Calculated properties

Q: What does EAM (force field) give for Ag$_4$Au$_2$PtNi (Pm) (1:1 superlattice)?
A: The G$_H$ is 38.27 GPa, the Young's modulus (Voigt–Reuss–Hill average) is 104.3 GPa, the Voigt-Reuss-Hill Poisson ratio ν$_{VRH}$ is 0.363, the longitudinal wave speed c$_L$ in a polycrystal is 3.559 km/s, the transverse acoustic velocity v$_T$ in polycrystalline form is 1.649 km/s and the elastic Debye temperature θ$_D$ is 219.8 K.

Task: estimate the GGA-PBEsol result for Hg$_2$CdSTe$_2$ (P3m1).
Answer: G$_H$ 14.19 GPa, Young's modulus (Voigt–Reuss–Hill average) 38.59 GPa, elastic stiffness coefficient c$_{11}$ 69.06 GPa, elastic stiffness coefficient c$_{12}$ 35.69 GPa, elastic stiffness coefficient c$_{13}$ 31.88 GPa and elastic stiffness coefficient c$_{33}$ 75.12 GPa

Task: estimate the PET-OMAD-S (machine-learned potential) result for PbSnCa$_2$AsP (Pm) (2:2 superlattice).
Answer: G$_H$ 23.03 GPa, Young's modulus (Voigt–Reuss–Hill average) 58.77 GPa, Voigt-Reuss-Hill Poisson ratio ν$_{VRH}$ 0.276, longitudinal wave speed c$_L$ in a polycrystal 3.734 km/s, transverse acoustic velocity v$_T$ in polycrystalline form 2.078 km/s and elastic Debye temperature θ$_D$ 230.9 K

Q: What does PET-MAD-S 1.6 (machine-learned potential) give for Bi$_2$Pt$_4$CaBaSb$_2$ (Pm) (1:1 superlattice)?
A: The G$_H$ is 16.52 GPa, the Young's modulus (Voigt–Reuss–Hill average) is 46.40 GPa, the highest Gamma-point phonon wavenumber of the calculated cell is 190.8 cm-1, the Voigt-Reuss-Hill Poisson ratio ν$_{VRH}$ is 0.404, the longitudinal wave speed c$_L$ in a polycrystal is 3.063 km/s and the transverse acoustic velocity v$_T$ in polycrystalline form is 1.227 km/s.

Q: What does PET-OMAD-S+D3(BJ) (machine-learned potential) give for Al7As5Sb2 (R3m)?
A: The G$_H$ is 32.08 GPa, the Young's modulus (Voigt–Reuss–Hill average) is 82.75 GPa, the elastic stiffness coefficient c$_{11}$ is 112.7 GPa, the elastic stiffness coefficient c$_{12}$ is 43.75 GPa, the elastic stiffness coefficient c$_{13}$ is 37.50 GPa and the elastic stiffness coefficient c$_{33}$ is 127.6 GPa.

Q: What does MACE-MPA-0 (machine-learned potential) give for RuNb$_5$SiGe (P$\bar{4}$m2) (2:2 superlattice)?
A: The G$_H$ is 78.96 GPa, the Young's modulus (Voigt–Reuss–Hill average) is 209.8 GPa, the elastic stiffness coefficient c$_{11}$ is 343.2 GPa, the elastic stiffness coefficient c$_{12}$ is 123.8 GPa, the elastic stiffness coefficient c$_{13}$ is 130.7 GPa and the elastic stiffness coefficient c$_{33}$ is 381.7 GPa.

Q: What does PET-OMat-S (machine-learned potential) give for PtZr$_4$Si$_4$ (C2/m)?
A: The G$_H$ is 85.57 GPa, the Young's modulus (Voigt–Reuss–Hill average) is 215.0 GPa, the Voigt-Reuss-Hill Poisson ratio ν$_{VRH}$ is 0.256, the longitudinal wave speed c$_L$ in a polycrystal is 6.050 km/s, the transverse acoustic velocity v$_T$ in polycrystalline form is 3.464 km/s and the elastic Debye temperature θ$_D$ is 442.2 K.

Task: estimate the PET-OMat-S (machine-learned potential) result for Mn$_2$CaNAs (Cmcm) (remark: not the ground state).
Answer: G$_H$ 63.71 GPa, Young's modulus (Voigt–Reuss–Hill average) 161.9 GPa, highest Gamma-point phonon wavenumber of the calculated cell 723.0 cm-1, Voigt-Reuss-Hill Poisson ratio ν$_{VRH}$ 0.271, longitudinal wave speed c$_L$ in a polycrystal 5.987 km/s and transverse acoustic velocity v$_T$ in polycrystalline form 3.358 km/s

Q: What does SevenNet-l3i5 (machine-learned potential) give for Sr2RuSnO6 (P4/mmm)?
A: The G$_H$ is 75.00 GPa, the Young's modulus (Voigt–Reuss–Hill average) is 193.3 GPa, the elastic stiffness coefficient c$_{11}$ is 275.1 GPa, the elastic stiffness coefficient c$_{12}$ is 92.60 GPa, the elastic stiffness coefficient c$_{13}$ is 89.01 GPa and the elastic stiffness coefficient c$_{33}$ is 282.2 GPa.

Task: estimate the SevenNet-0 (machine-learned potential) result for CuSr$_2$PAs (Cmc2$_1$).
Answer: G$_H$ 19.63 GPa, Young's modulus (Voigt–Reuss–Hill average) 50.85 GPa, Voigt-Reuss-Hill Poisson ratio ν$_{VRH}$ 0.295, longitudinal wave speed c$_L$ in a polycrystal 3.958 km/s, transverse acoustic velocity v$_T$ in polycrystalline form 2.133 km/s and elastic Debye temperature θ$_D$ 237.7 K

Q: What does PET-OMat-S (machine-learned potential) give for YScAu2Ge2 (P3m1)?
A: The G$_H$ is 45.27 GPa, the Young's modulus (Voigt–Reuss–Hill average) is 117.1 GPa, the elastic stiffness coefficient c$_{11}$ is 169.6 GPa, the elastic stiffness coefficient c$_{12}$ is 93.99 GPa, the elastic stiffness coefficient c$_{13}$ is 55.70 GPa and the elastic stiffness coefficient c$_{33}$ is 125.3 GPa.

Task: estimate the rVV10 result for Cr$_4$SeS$_7$ (Cm).
Answer: G$_H$ 25.67 GPa, Young's modulus (Voigt–Reuss–Hill average) 66.13 GPa, highest Gamma-point phonon wavenumber of the calculated cell 481.2 cm-1, mixing energy relative to CrS$_2$ and CrSe$_2$ in the P63/mmc structure 1.641 meV per atom and Voigt-Reuss-Hill Poisson ratio ν$_{VRH}$ 0.288

Q: What does PET-OMat-S (machine-learned potential) give for AgW$_6$Se$_8$ (R$\bar{3}$)?
A: The G$_H$ is 28.50 GPa, the Young's modulus (Voigt–Reuss–Hill average) is 73.68 GPa, the elastic stiffness coefficient c$_{11}$ is 82.65 GPa, the elastic stiffness coefficient c$_{12}$ is 28.65 GPa, the elastic stiffness coefficient c$_{13}$ is 45.26 GPa and the elastic stiffness coefficient c$_{33}$ is 170.1 GPa.

Q: What does PET-OMAD-S (machine-learned potential) give for RbCsS (R$\bar{3}$m)?
A: The G$_H$ is 5.93 GPa, the Young's modulus (Voigt–Reuss–Hill average) is 15.81 GPa, the elastic stiffness coefficient c$_{11}$ is 22.39 GPa, the elastic stiffness coefficient c$_{12}$ is 11.71 GPa, the elastic stiffness coefficient c$_{13}$ is 12.71 GPa and the elastic stiffness coefficient c$_{33}$ is 22.65 GPa.

Task: estimate the PET-MAD-S 1.6 (machine-learned potential) result for Cu$_2$RhBa$_2$ (R$\bar{3}$m).
Answer: G$_H$ 9.55 GPa, Young's modulus (Voigt–Reuss–Hill average) 25.89 GPa, elastic stiffness coefficient c$_{11}$ 72.92 GPa, elastic stiffness coefficient c$_{12}$ 45.45 GPa, elastic stiffness coefficient c$_{13}$ 1.18 GPa and elastic stiffness coefficient c$_{33}$ 49.64 GPa

Task: estimate the PET-OMat-S (machine-learned potential) result for PtCaP (P6$_3$/mmc).
Answer: G$_H$ 35.33 GPa, Young's modulus (Voigt–Reuss–Hill average) 93.67 GPa, elastic stiffness coefficient c$_{11}$ 186.0 GPa, elastic stiffness coefficient c$_{12}$ 112.8 GPa, elastic stiffness coefficient c$_{13}$ 46.94 GPa and elastic stiffness coefficient c$_{33}$ 97.49 GPa

Q: What does PET-OMAD-S (machine-learned potential) give for CuLaMgP$_2$ (P3m1)?
A: The G$_H$ is 35.05 GPa, the Young's modulus (Voigt–Reuss–Hill average) is 91.37 GPa, the elastic stiffness coefficient c$_{11}$ is 128.4 GPa, the elastic stiffness coefficient c$_{12}$ is 52.05 GPa, the elastic stiffness coefficient c$_{13}$ is 54.99 GPa and the elastic stiffness coefficient c$_{33}$ is 116.2 GPa.

Task: estimate the GGA-PBEsol result for Ga4S4TeSe (Imm2).
Answer: G$_H$ 19.71 GPa, Young's modulus (Voigt–Reuss–Hill average) 47.81 GPa, highest Gamma-point phonon wavenumber of the calculated cell 380.1 cm-1, mixing energy relative to Ga$_2$S$_2$Te and Ga$_2$S$_2$Se in the I41md structure 1.658 meV per atom, Voigt-Reuss-Hill Poisson ratio ν$_{VRH}$ 0.213 and longitudinal wave speed c$_L$ in a polycrystal 3.629 km/s

Q: What does MACE-MPA-0 (machine-learned potential) give for Sn$_2$Al$_3$Ca$_3$SbO$_{14}$ (P321)?
A: The G$_H$ is 23.29 GPa, the Young's modulus (Voigt–Reuss–Hill average) is 64.46 GPa, the elastic stiffness coefficient c$_{11}$ is 109.3 GPa, the elastic stiffness coefficient c$_{12}$ is 81.63 GPa, the elastic stiffness coefficient c$_{13}$ is 66.61 GPa and the elastic stiffness coefficient c$_{33}$ is 201.6 GPa.

Task: estimate the PET-OMAD-S (machine-learned potential) result for In$_8$Au$_3$Ni (Pm$\bar{3}$m).
Answer: G$_H$ 23.24 GPa, Young's modulus (Voigt–Reuss–Hill average) 63.00 GPa, highest Gamma-point phonon wavenumber of the calculated cell 178.3 cm-1, mixing energy relative to AuIn$_2$ and NiIn$_2$ in the Fm$\bar{3}$m structure -1.492 meV per atom, Voigt-Reuss-Hill Poisson ratio ν$_{VRH}$ 0.355 and longitudinal wave speed c$_L$ in a polycrystal 3.251 km/s

Task: estimate the PET-OMat-S (machine-learned potential) result for Y3Si2 (P4/mbm).
Answer: G$_H$ 41.07 GPa, Young's modulus (Voigt–Reuss–Hill average) 103.7 GPa, elastic stiffness coefficient c$_{11}$ 133.2 GPa, elastic stiffness coefficient c$_{12}$ 40.18 GPa, elastic stiffness coefficient c$_{13}$ 53.71 GPa and elastic stiffness coefficient c$_{33}$ 96.55 GPa

Task: estimate the GGA-PBEsol result for B$_2$PN (P$\bar{4}$m2).
Answer: G$_H$ 214.5 GPa, Young's modulus (Voigt–Reuss–Hill average) 491.7 GPa, elastic stiffness coefficient c$_{11}$ 515.7 GPa, elastic stiffness coefficient c$_{12}$ 39.76 GPa and elastic stiffness coefficient c$_{13}$ 118.2 GPa

Task: estimate the PET-MAD-S 1.6 (machine-learned potential) result for Pb$_5$SnS$_2$Se$_4$ (C2/m).
Answer: G$_H$ 24.13 GPa, Young's modulus (Voigt–Reuss–Hill average) 62.44 GPa, Voigt-Reuss-Hill Poisson ratio ν$_{VRH}$ 0.294, longitudinal wave speed c$_L$ in a polycrystal 3.317 km/s, transverse acoustic velocity v$_T$ in polycrystalline form 1.792 km/s and elastic Debye temperature θ$_D$ 195.5 K

Task: estimate the SevenNet-l3i5 (machine-learned potential) result for SnMgTe$_2$ (P3m1).
Answer: G$_H$ 10.12 GPa, Young's modulus (Voigt–Reuss–Hill average) 27.32 GPa, elastic stiffness coefficient c$_{11}$ 44.64 GPa, elastic stiffness coefficient c$_{12}$ 21.90 GPa, elastic stiffness coefficient c$_{13}$ 23.54 GPa and elastic stiffness coefficient c$_{33}$ 46.89 GPa

Task: estimate the SevenNet-l3i5 (machine-learned potential) result for MgCu2SiSSe3 (P1) (P1 order with 50% unlike pairs).
Answer: G$_H$ 22.21 GPa, Young's modulus (Voigt–Reuss–Hill average) 59.63 GPa, highest Gamma-point phonon wavenumber of the calculated cell 460.8 cm-1, E$_{rel}$ (reference: Cm ordering, 67% unlike pairs) 10.90 meV per atom, Voigt-Reuss-Hill Poisson ratio ν$_{VRH}$ 0.343 and longitudinal wave speed c$_L$ in a polycrystal 4.642 km/s

Task: estimate the PET-OMAD-S (machine-learned potential) result for NaSrBi (P-62m).
Answer: G$_H$ 18.92 GPa, Young's modulus (Voigt–Reuss–Hill average) 45.78 GPa, elastic stiffness coefficient c$_{11}$ 46.41 GPa, elastic stiffness coefficient c$_{12}$ 13.55 GPa, elastic stiffness coefficient c$_{13}$ 16.13 GPa and elastic stiffness coefficient c$_{33}$ 53.28 GPa

Task: estimate the rev-vdW-DF2 result for CsKPdGe2 (P-6m2).
Answer: G$_H$ 6.95 GPa, Young's modulus (Voigt–Reuss–Hill average) 18.36 GPa and Voigt-Reuss-Hill Poisson ratio ν$_{VRH}$ 0.321

Q: What does PET-OMAD-S (machine-learned potential) give for Hf$_4$C$_2$AsSe (P$\bar{6}$m2)?
A: The G$_H$ is 111.2 GPa, the Young's modulus (Voigt–Reuss–Hill average) is 272.9 GPa, the elastic stiffness coefficient c$_{11}$ is 278.2 GPa, the elastic stiffness coefficient c$_{12}$ is 95.07 GPa, the elastic stiffness coefficient c$_{13}$ is 110.7 GPa and the elastic stiffness coefficient c$_{33}$ is 317.8 GPa.

Task: estimate the GGA-PBEsol result for α-quartz SiO2 (P3221) (at 3 GPa).
Answer: G$_H$ 39.17 GPa, Young's modulus (Voigt–Reuss–Hill average) 91.81 GPa, elastic stiffness coefficient c$_{11}$ 82.60 GPa, elastic stiffness coefficient c$_{12}$ 24.31 GPa and elastic stiffness coefficient c$_{13}$ 22.42 GPa
As measured, SiO2 (P3121) at ambient pressure has a shear modulus of 44.3 GPa (295 K, Voigt-Reuss-Hill average of measured elastic constants). As measured, SiO2 (P3221) at ambient pressure has a Young's modulus of 95.6 GPa (single crystal, Hill average of measured single-crystal constants). As measured, SiO2 (α quartz, P3121) at ambient pressure has a C11 of 86.8 GPa (single crystal). As measured, SiO2 (α-quartz, P3121) at ambient pressure has a C12 of 6.98 GPa (298 K, constant electric field) and a C13 of 12 GPa (single crystal, 293 K, ultrasonic).

Q: What does MACE-MPA-0 (machine-learned potential) give for Ta2MoCB2 (Pm)?
A: The G$_H$ is 102.6 GPa, the Young's modulus (Voigt–Reuss–Hill average) is 268.6 GPa, the Voigt-Reuss-Hill Poisson ratio ν$_{VRH}$ is 0.310, the longitudinal wave speed c$_L$ in a polycrystal is 5.596 km/s, the transverse acoustic velocity v$_T$ in polycrystalline form is 2.939 km/s and the elastic Debye temperature θ$_D$ is 434.1 K.

Task: estimate the PET-OMat-S (machine-learned potential) result for CrSn2O6 (P42/mnm).
Answer: G$_H$ 59.22 GPa, Young's modulus (Voigt–Reuss–Hill average) 160.4 GPa, elastic stiffness coefficient c$_{11}$ 204.0 GPa, elastic stiffness coefficient c$_{12}$ 181.9 GPa, elastic stiffness coefficient c$_{13}$ 131.5 GPa and elastic stiffness coefficient c$_{33}$ 370.5 GPa